Calculated properties

According to r²SCAN, V6CS2 (space group C2/m) has a distance to the convex hull of 94 meV atom⁻¹, a cohesive energy (E_coh) of 5.30 eV/atom, a total density of states (TDOS) at EF of 0.64 per eV per atom, an unrenormalized Sommerfeld coefficient γ0 of 13.50 mJ/(mol K²) and a ρ of 5.96 g/cm3. At the PBEsol+DMFT level, MoSiC2 (space group P3m1) shows a Sommerfeld constant of 5.820 mJ/(mol K²). At the r²SCAN level, YCo4Si (space group Cmmm) shows a distance to the convex hull of 83 meV atom⁻¹, a cohesive energy (E_coh) of 4.90 eV/atom, a total density of states (TDOS) at EF of 0.65 per eV per atom, an unrenormalized Sommerfeld coefficient γ0 of 9.18 mJ/(mol K²) and a ρ of 7.00 g/cm3. According to r²SCAN+rVV10, Mg2MnTe3 (space group Cc) has a heat capacity Cv at 50 K of 59.4 J/(mol K), a heat capacity Cv at 100 K of 100.8 J/(mol K), a heat capacity Cv at 200 K of 132.6 J/(mol K), a heat capacity Cv at 298 K of 141.6 J/(mol K), a heat capacity Cv at 600 K of 147.6 J/(mol K) and a heat capacity Cv at 1000 K of 148.8 J/(mol K). At the r²SCAN level, Sc4Co2Ag (space group R-3m) shows a distance to the convex hull of 148 meV atom⁻¹, a cohesive energy (E_coh) of 4.19 eV/atom, a total density of states (TDOS) at EF of 0.60 per eV per atom, an unrenormalized Sommerfeld coefficient γ0 of 9.94 mJ/(mol K²) and a ρ of 5.23 g/cm3. According to r²SCAN, Sc4HfAl5 (space group P4/mmm) has a distance to the convex hull of 22 meV atom⁻¹, a cohesive energy (E_coh) of 4.50 eV/atom, a total density of states (TDOS) at EF of 0.59 per eV per atom, an unrenormalized Sommerfeld coefficient γ0 of 13.9 mJ/(mol K²), a ρ of 4.27 g/cm3 and a formation enthalpy with spin-orbit coupling of -0.456 eV/atom. At the r²SCAN+U level, Cs3MnF7 (space group P4/mbm) shows a heat capacity Cv at 50 K of 101 J/(mol K), a heat capacity Cv at 100 K of 157 J/(mol K), a heat capacity Cv at 200 K of 213 J/(mol K), a heat capacity Cv at 298 K of 239 J/(mol K), a heat capacity Cv at 600 K of 264 J/(mol K) and a heat capacity Cv at 1000 K of 271 J/(mol K). According to r²SCAN, Zr3MnAl3Ge2 (space group P-62m) has a distance to the convex hull of 70 meV atom⁻¹, a cohesive energy (E_coh) of 4.91 eV/atom, a total density of states (TDOS) at EF of 0.40 per eV per atom, an unrenormalized Sommerfeld coefficient γ0 of 8.46 mJ/(mol K²) and a ρ of 5.96 g/cm3. According to r²SCAN, EuBi2O6 (space group P-31m) has a distance to the convex hull of 90 meV atom⁻¹, a cohesive energy (E_coh) of 4.20 eV/atom, a total density of states (TDOS) at EF of 0.36 per eV per atom, an unrenormalized Sommerfeld coefficient γ0 of 7.65 mJ/(mol K²), a ρ of 7.98 g/cm3 and a formation enthalpy with spin-orbit coupling of -1.455 eV/atom. According to PBEsol+DMFT, CsMoTeO6(11-20) (space group P312) (5.4 Å thick film) has a Sommerfeld constant of 8.379 mJ/(mol K²). According to r²SCAN, Bi4Ti3O12 (space group Pc) has a heat capacity Cv at 50 K of 84 J/(mol K), a heat capacity Cv at 100 K of 177 J/(mol K), a heat capacity Cv at 200 K of 312 J/(mol K), a heat capacity Cv at 298 K of 380 J/(mol K), a heat capacity Cv at 600 K of 445 J/(mol K) and a heat capacity Cv at 1000 K of 464 J/(mol K). At the r²SCAN level, HfRe2 (space group P63/mmc) shows a distance to the convex hull of 0.0 meV atom⁻¹, a cohesive energy (E_coh) of 7.59 eV/atom, a total density of states (TDOS) at EF of 0.67 per eV per atom, an unrenormalized Sommerfeld coefficient γ0 of 4.74 mJ/(mol K²), a ρ of 17.83 g/cm3 and a formation enthalpy with spin-orbit coupling of -0.462 eV/atom. In experiments on it, the Sommerfeld coefficient is 11.04 mJ/(mol K²). At the PBEsol+DMFT level, Mg5NiIn (space group P4/mmm) shows a Sommerfeld constant of 5.999 mJ/(mol K²). According to r²SCAN, Ca2MgPd3Ge4 (space group P-4m2) has a distance to the convex hull of 68 meV atom⁻¹, a cohesive energy (E_coh) of 4.00 eV/atom, a total density of states (TDOS) at EF of 0.46 per eV per atom, an unrenormalized Sommerfeld coefficient γ0 of 10.7 mJ/(mol K²) and a ρ of 6.13 g/cm3. According to r²SCAN, Mo5RhIr4 (space group P4/mmm) has a distance to the convex hull of 21 meV atom⁻¹, a cohesive energy (E_coh) of 6.50 eV/atom, a total density of states (TDOS) at EF of 0.46 per eV per atom, an unrenormalized Sommerfeld coefficient γ0 of 10.8 mJ/(mol K²), a ρ of 15.27 g/cm3 and a formation enthalpy with spin-orbit coupling of -0.289 eV/atom. According to r²SCAN, Li2MgSbH (space group P4/mmm) has a distance to the convex hull of 70 meV atom⁻¹, a cohesive energy (E_coh) of 2.49 eV/atom, a total density of states (TDOS) at EF of 0.05 per eV per atom, an unrenormalized Sommerfeld coefficient γ0 of 0.65 mJ/(mol K²), a ρ of 3.46 g/cm3 and a formation enthalpy with spin-orbit coupling of -0.538 eV/atom. According to r²SCAN+rVV10, Ba4AgSe3 (space group Pmmm) has a distance to the convex hull of 100 meV atom⁻¹, a cohesive energy (E_coh) of 4.28 eV/atom, a total density of states (TDOS) at EF of 0.59 per eV per atom, an unrenormalized Sommerfeld coefficient γ0 of 11.04 mJ/(mol K²) and a ρ of 5.05 g/cm3. At the r²SCAN level, RuAsO4 (space group I41md) shows a heat capacity Cv at 50 K of 7.8 J/(mol K), a heat capacity Cv at 100 K of 33.6 J/(mol K), a heat capacity Cv at 200 K of 81.0 J/(mol K), a heat capacity Cv at 298 K of 108.0 J/(mol K), a heat capacity Cv at 600 K of 136.8 J/(mol K) and a heat capacity Cv at 1000 K of 144.6 J/(mol K). At the r²SCAN+rVV10 level, C4H7ClN2Na2O4S (space group Imma) shows a S_vib(50 K) of 32 J/(mol K), a S_vib(100 K) of 97 J/(mol K), a S_vib(200 K) of 216 J/(mol K), a S_vib(298 K) of 313 J/(mol K), a S_vib(600 K) of 540 J/(mol K) and a S_vib(1000 K) of 746 J/(mol K). According to r²SCAN, La2Ir4SnSi3 (space group P-4m2) has a distance to the convex hull of 58 meV atom⁻¹, a cohesive energy (E_coh) of 6.33 eV/atom, a total density of states (TDOS) at EF of 0.42 per eV per atom, an unrenormalized Sommerfeld coefficient γ0 of 9.9 mJ/(mol K²), a ρ of 11.19 g/cm3 and a formation enthalpy with spin-orbit coupling of -0.959 eV/atom. At the PBEsol+DMFT level, ScHfV2P2 (space group I4mm) shows a Sommerfeld constant of 6.624 mJ/(mol K²). According to r²SCAN, Pd5Cu4Au4 (space group I4/m) has a distance to the convex hull of 38 meV atom⁻¹, a cohesive energy (E_coh) of 3.93 eV/atom, a total density of states (TDOS) at EF of 0.38 per eV per atom, an unrenormalized Sommerfeld coefficient γ0 of 11.6 mJ/(mol K²), a ρ of 13.65 g/cm3 and a formation enthalpy with spin-orbit coupling of -0.102 eV/atom. According to r²SCAN, Ba4SrAg (space group P21/m) has a distance to the convex hull of 40 meV atom⁻¹, a cohesive energy (E_coh) of 2.20 eV/atom, a total density of states (TDOS) at EF of 0.77 per eV per atom, an unrenormalized Sommerfeld coefficient γ0 of 10.80 mJ/(mol K²) and a ρ of 3.74 g/cm3. At the r²SCAN level, anatase TiO2 (space group I41/amd) shows a S_vib(50 K) of 1.8 J/(mol K), a S_vib(100 K) of 9.9 J/(mol K), a S_vib(200 K) of 31.2 J/(mol K), a S_vib(298 K) of 50.7 J/(mol K), a S_vib(600 K) of 94.8 J/(mol K) and a S_vib(1000 K) of 130.8 J/(mol K). Measurements on it find a standard entropy of 49.92 J/(mol K) (anatase, 298 K). According to r²SCAN, ScTl (space group P4/mmm) has a distance to the convex hull of 0.0 meV atom⁻¹, a cohesive energy (E_coh) of 3.41 eV/atom, a total density of states (TDOS) at EF of 0.59 per eV per atom, an unrenormalized Sommerfeld coefficient γ0 of 2.78 mJ/(mol K²), a ρ of 9.03 g/cm3 and a formation enthalpy with spin-orbit coupling of -0.407 eV/atom. At the PBEsol+DMFT level, Zr2CoIr3In2 (space group C222) (+3% biaxial strain in the (010) plane) shows a Sommerfeld constant of 26.544 mJ/(mol K²). At the r²SCAN+U+rVV10 level, Rb2CoBr5 (space group Pmmm) shows a distance to the convex hull of 87 meV atom⁻¹, a total density of states (TDOS) at EF of 0.26 per eV per atom, an unrenormalized Sommerfeld coefficient γ0 of 4.96 mJ/(mol K²) and a ρ of 3.96 g/cm3. According to r²SCAN, Zr3Pt12Al (space group P4/mmm) has a distance to the convex hull of 1 meV atom⁻¹, a cohesive energy (E_coh) of 6.58 eV/atom, a total density of states (TDOS) at EF of 0.27 per eV per atom, an unrenormalized Sommerfeld coefficient γ0 of 10.4 mJ/(mol K²), a ρ of 17.26 g/cm3 and a formation enthalpy with spin-orbit coupling of -0.993 eV/atom. At the r²SCAN level, MgAu4ZnAl2 (space group R-3m) shows a distance to the convex hull of 60 meV atom⁻¹, a cohesive energy (E_coh) of 3.37 eV/atom, a total density of states (TDOS) at EF of 0.23 per eV per atom, an unrenormalized Sommerfeld coefficient γ0 of 4.32 mJ/(mol K²), a ρ of 11.9 g/cm3 and a formation enthalpy with spin-orbit coupling of -0.383 eV/atom. According to PBEsol+DMFT, VFeCoGa (space group F-43m) (biaxially strained by -0.8% in the (001) plane) has a Sommerfeld constant of 26.420 mJ/(mol K²). At the r²SCAN level, YC2 (space group C2/m) shows a S_vib(50 K) of 2.4 J/(mol K), a S_vib(100 K) of 12.0 J/(mol K), a S_vib(200 K) of 34.2 J/(mol K), a S_vib(298 K) of 53.1 J/(mol K), a S_vib(600 K) of 94.8 J/(mol K) and a S_vib(1000 K) of 129.6 J/(mol K). When YC2 (I4/mmm) is measured, the standard entropy is 13 cal/(mol K) (298 K). At the r²SCAN level, Ti4VSiSb2 (space group I4/mcm) shows a distance to the convex hull of 0.0 meV atom⁻¹, a cohesive energy (E_coh) of 4.80 eV/atom, a total density of states (TDOS) at EF of 0.80 per eV per atom, an unrenormalized Sommerfeld coefficient γ0 of 15.12 mJ/(mol K²), a ρ of 6.31 g/cm3 and a formation enthalpy with spin-orbit coupling of -0.652 eV/atom.